DFT results

| Compound | Symmetry | System | Functional | Result |
|---|---|---|---|---|
| PtAu$_2$Al$_6$ | Immm | pH: 7 | a Pourbaix diagram (r²SCAN, with tabulated energies of ions and oxides) | thermodynamic driving force for aqueous decomposition at pH 7 and a potential of 1.23 V 4.95 eV per atom; proportion of atoms other than O and H forming aqueous or gaseous species at 1.23 V and pH 7 0.00 % |
| MgHg$_2$ | P6$_2$22 | pH: 7 | a Pourbaix diagram (r²SCAN, with tabulated energies of ions and oxides) | thermodynamic driving force for aqueous decomposition at pH 7 and a potential of 1.23 V 2.60 eV per atom; proportion of atoms other than O and H forming aqueous or gaseous species at 1.23 V and pH 7 100 %; PBR based on oxygen-containing solid products (pH 7, 1.23 V) 0.0 |